DFT results

Y2AsS (R-3m) by r2SCAN (remark: metallic, and in good metals electrons carry most of the heat) -> electronic thermal conductivity from the Wiedemann–Franz law at 300 K 42 W/m·K, K/G 1.50, speed of longitudinal sound waves 5.68 km s⁻¹, shear sound velocity 3.37 km s⁻¹, average elastic wave velocity v_m 3.74 km s⁻¹, Debye temperature θ_D 391 K, κ_ph,min 0.86 W/m·K
tetragonal Ru5Si4Ta (P4/mmm) by r2SCAN+SOC (remark: doubtful: it includes the strain energy of another functional's geometry) -> formation energy per atom -0.62 eV atom⁻¹
orthorhombic C2I3N2Rb (Pmmn) by r2SCAN+rVV10 -> average Bader volume of Rb 29.0 Å³, average Bader volume of C 12.4 Å³, average Bader volume of N 22.9 Å³, average Bader volume of I 43.9 Å³
monoclinic Mg3(PO4)2·8H2O (C2/m) by r2SCAN+rVV10 shifted to the HSE06 gap -> E_onset (direct absorption, α = 1/μm) 7.81 eV, calculated absorption onset energy minus bandgap 0.73 eV, E_onset (direct absorption, α = 10/μm) 8.74 eV, direct absorption coefficient at 589 nm 0.00 per μm, limiting efficiency of a 0.5-micrometre-thick solar cell based on the direct absorption spectrum 0.0 %
rhombohedral GeTe(11-20) on top of orthorhombic Si2CN4(100) by r2SCAN+rVV10 -> ideal work of separation (W_sep) 0.64 J/m2, shortest interatomic distance across the interface 1.92 angstrom, dipole-induced potential shift at the interface -0.85 eV
Ca2ZnP2 (Cmc21), electrons by r2SCAN + spin-orbit coupling -> absolute Seebeck coefficient S(T = 300 K) at doping level N = 1e+18 cm⁻³ -417 uV/K, absolute Seebeck coefficient S(T = 300 K) at doping level N = 1e+19 cm⁻³ -225 uV/K, absolute Seebeck coefficient S(T = 300 K) at doping level N = 1e+20 cm⁻³ -76 uV/K, absolute Seebeck coefficient S(T = 300 K) at doping level N = 1e+21 cm⁻³ -43 uV/K
H dissolved in Co (hcp) at 550 K by r2SCAN -> free energy of grain boundary segregation 0.185 eV, E_seg,min 0.166 eV, solute misfit volume 3.734 Å³
IrTeCl (P3m1) by RPA@r2SCAN -> formation energy per atom -0.38 eV atom⁻¹
monoclinic Co2FeRuY4 (Pm), (010) in-plane biaxial strain of +1.5% by optB88-vdW -> magnetic moment per atom 0.24 μB per atom
hexagonal Ga3IrRu2Zr3 (P-62m) by r2SCAN -> plasma energy ħω_p 3.40 eV, Fermi velocity v_F (rms) 3.53 ×10⁵ m/s, ρλ 16.1 ×10⁻¹⁶ Ω m², lowest plasma frequency ω_p 2.94 eV, maximum plasma frequency 4.18 eV, ρλ product along the best axis 11.1 ×10⁻¹⁶ Ω m²
trigonal Cu2NaSb2Y (P-3m1) by r2SCAN -> optical dielectric constant (real part, 633 nm) 6.4, ε″(633 nm) 19
rhombohedral Hf8Zr3 (R-3m) by r2SCAN -> interband ε_2 at 3 eV 13, interband ε_2 at 5 eV 9.6
rhombohedral AgCu3O2 (R-3m), temperature: 900, bands: hse06, carriers: holes, doping: 19 by strained cells' stresses (r2SCAN+U) -> longitudinal elastic modulus (AMSET input) 102 GPa
monoclinic calcium pyrotantalate (P2_1) by HSE06 -> calculated bandgap energy 4.92 eV
orthorhombic AsGeSe (Pnna), Cl_Se, at the defect's most favorable μ limit by r2SCAN+rVV10 with HSE06 band edges -> E_f(q = +1, E_F = E_VBM) -0.14 eV, E_f(q = 0, E_F = E_VBM) 1.29 eV, E_f(q = -1, E_F = E_VBM) 2.80 eV
cubic BaKP (F-43m) by PBEsol (remark: doubtful) -> mean high-frequency relative permittivity 6.182, n_avg (long-wavelength limit, mean over directions) 2.486
orthorhombic Ag3Ba2Sn (Fmmm) by r2SCAN -> plasma energy ħω_p 2.34 eV, Fermi velocity v_F (rms) 3.55 ×10⁵ m/s, ρλ 38.0 ×10⁻¹⁶ Ω m², lowest plasma frequency ω_p 1.11 eV, maximum plasma frequency 3.07 eV, ρλ product along the best axis 23.6 ×10⁻¹⁶ Ω m²
tetragonal Na2O6SiU (P4_2/m) by r2SCAN -> volume per atom 13.4 Å³ per atom [measured: Na2O6SiU (I41/acd): volume 13.52 Å³/atom (diffraction)]
orthorhombic ClHoO3Te (Pnma) by r2SCAN -> elastic stiffness C44 22.0 GPa, elastic stiffness C55 35.5 GPa, elastic stiffness C66 5.1 GPa
tetragonal Co2NNiZn (P4/mmm) by r2SCAN -> interband ε_2 at 3 eV 11, interband ε_2 at 5 eV 13
monoclinic LuO4Y (Cm), conduction electrons by HSE06 + spin-orbit coupling -> peak thermoelectric power factor per relaxation time at 300 K 32 ×10¹⁰ W/(m K² s)
α-manganese(II) sulfide by r2SCAN -> maximum sphere-projected spin moment 4.30 Bohr magnetons [measured: ordered moment 5 μB (α, for Mn, low temperature, neutron diffraction)]
pyrochlore Nd2O7Pt2, conduction electrons by r2SCAN + spin-orbit coupling (remark: The undoped crystal's own electrons and holes change the coefficient by 10 μV/K or more up to 10¹⁸ per cm³ at 900 K, and the second set's often at heavier doping and lower temperature too. Those values hang on the gap, and on giving electrons and holes the same relaxation time. r2SCAN usually makes a gap too narrow. In the DFT code and without spin-orbit coupling, HSE06 gives these bands a gap of 2.67 eV) -> absolute Seebeck coefficient S(T = 900 K) at doping level N = 1e+18 cm⁻³ -675 uV/K, absolute Seebeck coefficient S(T = 900 K) at doping level N = 1e+19 cm⁻³ -492 uV/K, absolute Seebeck coefficient S(T = 900 K) at doping level N = 1e+20 cm⁻³ -297 uV/K, absolute Seebeck coefficient S(T = 900 K) at doping level N = 1e+21 cm⁻³ -121 uV/K
ScFe4Au (F-43m) by MACE-MPA-0 (machine-learned potential) -> lowest zone-center optical phonon frequency (negative if imaginary) 98.29 cm^-1